DFT results

CuMgRh$_{2}$ (space group #123); r²SCAN; E$_{form}$: -0.17 eV per atom
SbSnZr (space group #129), 121Sb Mössbauer spectrum; r²SCAN; isomeric shift of Sb referred to InSb: 0.35 mm/s; nuclear quadrupole coupling constant of antimony: -2.36 mm/s; EFG V$_{zz}$ (Sb): 5.38 ×10²¹ V/m²; asymmetry parameter η of the Sb EFG tensor: 0.00
fenaksite (FeKNaO$_{10}$Si$_{4}$); r²SCAN+U and HSE06; high-frequency dielectric constant ε$_{∞}$: 2.40; lattice contribution to the static dielectric constant: 3.62; refractive index: 1.55; birefringence magnitude: 0.029; sub-bandgap reflectance: 0.046; α$_{el}$: 17.8 Å³ per formula unit [experiment: refractive index = 1.541 (fenaksite, at 589 nm, least principal value, natural sample)]
AlCu$_{2}$Pt$_{2}$Ti$_{2}$Zn (space group #115); r²SCAN; calculated energy band gap: 0.00 eV
Bi$_{2}$O$_{6}$Sr (space group #162), native Bi interstitial ($\mathrm{Bi_{i}}$); HSE; (3+/2+) triple donor level above the valence band: 2.06 eV; (3+/2+) triple donor level below the conduction band: 0.71 eV; (2+/+) double donor level above the valence band: 2.07 eV; (2+/+) double donor level below the conduction band: 0.70 eV; (+/0) donor level above the valence band: 2.72 eV; donor ionization energy (+/0): 0.05 eV
aluminum tetraoxycarbide (Al$_{4}$CO$_{4}$) (space group #36), O-on-C antisite defect ($\mathrm{O_{C}}$), growth conditions giving the lowest defect formation energy; r²SCAN with HSE06 band edges; formation energy at the VBM for charge state +2: -3.02 eV; formation energy at the VBM for charge state 0: 3.00 eV; formation energy at the VBM for charge state -1: 7.96 eV; formation energy at the VBM for charge state -2: 13.88 eV
wurtzite magnesium selenide (space group #186); r²SCAN+rVV10; E$_{form}$: -1.45 eV per atom [experiment: MgSe (NaCl type (B1), Fm-3m): formation enthalpy = -272 kJ/mol (298 K)]
Zr3RuZn2 (space group P-3m1), Au substituting for Zn, 1 in 12; HSE; calculated gap between the highest occupied and lowest unoccupied levels: 0.000 eV
AlMgZn$_{2}$ (space group #63); r²SCAN; Zn 3d contribution to N(E$_{F}$) in states per eV per Zn atom: 0.007; Al 3p contribution to N(E$_{F}$) in states per eV per Al atom: 0.32
CdS$_{2}$Zn (space group #33); r²SCAN; frequency of the strongest IR mode: 244 1/cm; intensity of the strongest infrared line: 338 km/mol; sum of IR intensities: 1096 km/mol; highest LO frequency of the IR-active modes: 331 1/cm
SrZnSn(PO4)2 (space group P-1), F on O's site, site 2i at 0.17 0.49 0.39; r²SCAN with HSE06 band edges; unpaired electron count at charge +1: 0.00; unpaired electron count at charge 0: 1; unpaired electron count at charge -1: 0.00
GeSSc$_{2}$Te$_{3}$ (space group #160), +1% biaxial strain in (0001), no Poisson relaxation; rev-vdW-DF2; calculated energy band gap: 0.00 eV
ordered In$_{0.75}$Ga$_{0.25}$P (space group #215), mobile electrons; HSE06 + SOC; maximum power factor per unit relaxation time (PF/τ) for Seebeck magnitudes ≥ 100 μV/K at 300 K: 1.2 ×10¹⁰ W/(m K² s); maximum power factor per unit relaxation time (PF/τ) for Seebeck magnitudes ≥ 100 μV/K at 600 K: 5.2 ×10¹⁰ W/(m K² s); maximum power factor per unit relaxation time (PF/τ) for Seebeck magnitudes ≥ 100 μV/K at 900 K: 17 ×10¹⁰ W/(m K² s)
Ba6Au3P (space group P21/c); r²SCAN; plasma frequency: 1.19 eV; √⟨v_F²⟩: 1.94 ×10⁵ m/s; ρλ: 75.3 ×10⁻¹⁶ Ω m²; smallest principal plasma frequency: 1.06 eV; largest principal plasma frequency: 1.32 eV; product of bulk resistivity and mean free path (ρ$_{0λ}$) along the optimal axis: 62.4 ×10⁻¹⁶ Ω m²
Ca$_{2}$NiO$_{4}$ (space group #139); r²SCAN+U; net magnetic moment μ: 0.00 μB per atom
Rb2LiNd(BO3)2 (space group Pbcm); r²SCAN; conduction-band effective mass: 0.51 m₀
amorphous Si25Se75; r²SCAN+rVV10 (remark: a learned potential made the glass); mass density (ρ): 3.53 g/cc
NiMn2O6 (space group P-31m); r²SCAN+U+rVV10; modulus of rigidity: 50 GPa; tensile modulus: 123 GPa
BaO$_{6}$PbTi$_{2}$ (space group #38), at 5 gigapascals; GGA-PBEsol; volume per atom: 12.1 Å^3/atom
ZnGeP2 (space group P-4m2); HSE; calculated direct band gap: 1.12 eV; calculated band gap with SOC: 0.91 eV [experiment: ZnGeP2 (I-42d): band gap = 2.0 eV (single crystal, absorption edge and electroreflectance); ZnGeP2 (chalcopyrite, I-42d): smallest direct gap = 2.37 eV (300 K, A transition, pseudodirect material)]
CdCu$_{2}$GeSe$_{2}$Te$_{2}$ (space group #5); r²SCAN+rVV10; net magnetic moment μ: 0.00 μB per atom
Ruddlesden–Popper O$_{7}$Sr$_{3}$Ti$_{2}$ (001) surface (space group #139), top layer O, then Sr, from the bulk band edges; r²SCAN; VBM depth below vacuum: 3.96 eV
AgPH2Se2 (space group C2/m); r²SCAN+rVV10; magnitude of the H quadrupole coupling constant: 0.111 MHz; highest zero-field quadrupole resonance frequency of the H nuclei: 0.084 MHz
La$_{2}$S$_{5}$Sb (space group #55), temperature: 300; HSE; HSE06 lattice thermal conductivity κ$_{lat}$ in the c direction at 300 K from the phonon Boltzmann equation: 2.48 W m-1 K-1